First-principles data

HSEsol gives Co2SiO4 (Pnma) a formation energy of -2.14 eV/atom. Measurements on it find a formation enthalpy of -1408 kJ/mol, or -2.085 eV/atom (298 K).

r2SCAN, corrected for spin-orbit coupling gives Cu12Sb4S13 tetrahedrite a formation energy of -0.31 eV/atom. When Cu12Sb4S13 (I-43m) is measured, the formation enthalpy is -929.8 kJ/mol (powder, 298 K, EMF with a Cu+ solid electrolyte).

r2SCAN gives NiSi2 (nickel silicide) (Fm-3m) a formation energy of -0.35 eV/atom. As measured, it has a formation enthalpy of -92.9 kJ/mol (298 K).

r2SCAN+rVV10 predicts that the In-Bi compound In8Bi (I4/mmm) has a formation energy of 0.02 eV/atom.

LAK gives Sn3SiO8 (R-3) (remark: doubtful: it includes the strain energy of another functional's geometry) a formation energy of -2.00 eV/atom.

r2SCAN gives the Pt-Cu-Au compound Pt4CuAu (P4/mmm) a formation energy of -0.03 eV/atom.

PET-MAD-S 1.6 (machine-learned potential) predicts that ordered Nb2Se1.5S1.5 (P-1) (superlattice with 2/2 periodicity) has a formation energy of -1.16 eV/atom.

r2SCAN gives the Zr-V-Co compound ZrVCo (Amm2) a formation energy of -0.15 eV/atom.

r2SCAN+U gives Ba6Y3Cu6Co3O22 (P2/m) a formation energy of -2.16 eV/atom.

r2SCAN predicts that SrTaCu2As3 (P1) has a formation energy of -0.56 eV/atom.

r2SCAN gives Ag4CdHgBr8 (Amm2) a formation energy of -0.67 eV/atom.

r2SCAN gives K4HgNp3O12 (potassium mercury neptunium oxide) (Im-3m) a formation energy of -2.58 eV/atom.

PET-MAD-S 1.6 (machine-learned potential) gives Sc2InS (scandium indium sulfide) (R-3m) a formation energy of -1.32 eV/atom.

r2SCAN gives Y2RuRh3Si4 (yttrium ruthenium rhodium silicide) (P-4m2) a formation energy of -1.15 eV/atom.

PET-OMAD-S (machine-learned potential) predicts that NbVMo2B4 (niobium vanadium molybdenum boride) (Amm2) has a formation energy of -0.72 eV/atom.

r2SCAN gives YbCoC2 (Amm2) a formation energy of -0.28 eV/atom.

r2SCAN gives Y2Pd6Ge (yttrium palladium germanide) (P-3m1) a formation energy of -0.83 eV/atom.

PBEsol gives the Ca-Ni-Ga compound CaNi2Ga (P6_3/mmc) a formation energy of -0.38 eV/atom.

PBEsol gives RbP3 (rubidium phosphide) (I4/mcm) a formation energy of 0.15 eV/atom.

r2SCAN gives the Pd-Ga-Al compound Pd6GaAl2 (P4_2/mnm) a formation energy of -0.72 eV/atom.

SCAN gives CaSrSeTe (R3m) a formation energy of -2.08 eV/atom.

r2SCAN gives PbSnZn2Te4 (lead tin zinc telluride) (P3m1) a formation energy of -0.34 eV/atom.

HSE06 gives Ca2La2O5 (calcium lanthanum oxide) (Cmce) a formation energy of -3.14 eV/atom.

r2SCAN gives the Ca-Mg-In compound Ca2MgIn2 (C2/m) a formation energy of -0.45 eV/atom.

optB88-vdW gives Pb5HgO6 (lead mercury oxide) (C2/m) (remark: doubtful: it includes the strain energy of another functional's geometry) a formation energy of -1.06 eV/atom.

r2SCAN gives rock-salt MgO a formation energy of -3.00 eV/atom. Experimentally, it has a formation enthalpy of -612 kJ/mol (298 K).

PET-OMat-S+D3(BJ) (machine-learned potential) predicts that Ac2SH4 (R-3m) has a formation energy of -1.08 eV/atom.

r2SCAN predicts that CsSnIO6 (P312) has a formation energy of -1.15 eV/atom.

r2SCAN predicts that LaZn (Cmcm) has a formation energy of -0.29 eV/atom. Measurements on LaZn (Pm-3m) find a formation enthalpy of -59.99 kJ/mol (powder, 298 K, solution calorimetry in liquid tin).

r2SCAN+D3(BJ)-ATM gives LuNaAs2O6 (R3) a formation energy of -2.00 eV/atom.

LDA predicts that the Ti-Rh-Pt compound TiRh4Pt (F-43m) (remark: doubtful: it includes the strain energy of another functional's geometry) has a formation energy of -0.06 eV/atom.

r2SCAN+rVV10 gives Ag(O2)F (P21) a formation energy of -0.54 eV/atom.